DFT results

- Al₂(PO₄)(OH)₃ in C2/m, No. 12, electron carriers: HSE06 + spin-orbit coupling maximum PF/τ at 300 K 2.9 ×10¹⁰ W/(m K² s), maximum PF/τ at 600 K 8.1 ×10¹⁰ W/(m K² s), maximum PF/τ at 900 K 15 ×10¹⁰ W/(m K² s)
- CsGdMo₂O₈ in P2/c, No. 13: DFT (r2SCAN) volume 16.5 Å3/atom [measured: volume = 16.25 Å³/atom (300 K, diffraction)]
- Rh₅ZnIn₄ in P4/mmm, No. 123: DFT (r2SCAN) ε_2^inter(0.5 eV) 23, ε_2^inter(0.75 eV) 26, ε_2^inter(1 eV) 24, ε_2^inter(1.25 eV) 22, ε_2^inter(1.5 eV) 20, ε_2^inter(2 eV) 19
- Hg₂Cd in I4/mmm, No. 139: DFT (r2SCAN) C11 38.9 GPa, C12 31.9 GPa, C13 31.7 GPa, C33 127 GPa, C44 6.6 GPa, C66 9.2 GPa